First-principles data

La2RuI (space group R-3m) | r²SCAN+rVV10 | cell volume per atom: 31.0 Å³ per atom
Al₂TaRu₃ (space group P4/mmm) | PBEsol | crystal density: 10.62 g/cm^3 | mean NN distance: 2.619 Å | a-axis length: 3.060 Å | c-axis lattice parameter: 8.992 Å | average of the 8 shortest interatomic distances from the Al site: 2.621 Å
Zr₃TcH₈ (space group Pm3̄m) | PBEsol | superconducting coherence length in the clean limit: 904 nm | electron–phonon coupling constant times mean square phonon energy: 1868 meV² | London magnetic penetration depth of the defect-free crystal: 63 nm | logarithmically averaged phonon energy ħω_log: 25.3 meV
K₃InP₂ (space group Ibam), temperature: 300 | Boltzmann equation in r²SCAN+rVV10 | BTE-calculated mean phonon thermal conductivity κ_ph at 300 K using the r²SCAN functional: 1.14 W/(m K)
Sr5Mn3O12 (space group R-3) | r²SCAN+U | crystal density: 4.76 g/cm^3 | ΔE vs. competing phases: 108 meV atom⁻¹ | total density of states (TDOS) at E_F: 0.13 per eV per atom
ordered In₀.₅Ga₀.₅N (space group P3m1) | PBEsol on HSE06 bands+SOC | mean mobility of electrons over crystal directions at 300 K: 1781 cm²/(V s) | ab-plane electron mobility μ_e at T = 300 K: 1708 cm²/(V s) | c-axis component of the electron mobility tensor at 300 K: 1925 cm²/(V s) | directionally averaged hole mobility at 300 K: 49.24 cm²/(V s) | basal-plane hole mobility at 300 K: 57.17 cm²/(V s)
WMoB (space group P3m1) | r2SCAN | lowest zone-centre optic mode frequency (negative when imaginary): 175.6 cm-1 | phonon-limited in-plane resistivity ρ_ab at 300 K: 14.46 uOhm cm | phonon-limited resistivity along the c axis at 300 K: 8.793 uOhm cm | electron-phonon coupling constant λ: 0.352 | conduction-electron mean free path at 300 K: 9.265 nm
Sc₃O₃(OH)₂F (space group Pmn2₁) | r2SCAN | net magnetic moment μ: 0.00 μ_B/atom
Cs₃AgPt₂Te₄ (space group C2/m) | r2SCAN | crystal density: 6.70 g/cm^3 | cohesive energy (E_coh): 3.32 eV/atom
YOCl (space group P2₁3) | r²SCAN+rVV10 | ΔH_f: -3.41 eV/atom [measured: YOCl (P4/nmm): formation enthalpy = -1005 kJ/mol (powder, 298 K, solution calorimetry in 4 N HCl)]
MgPdSe (space group F4̄3m) | r²SCAN+rVV10 | cell volume per atom: 18.8 Å³ per atom
Ba₂SrAs₂ (space group P3̄m1) | PBE | crystal density: 4.61 g/cm^3 | cohesive energy (E_coh): 3.33 eV/atom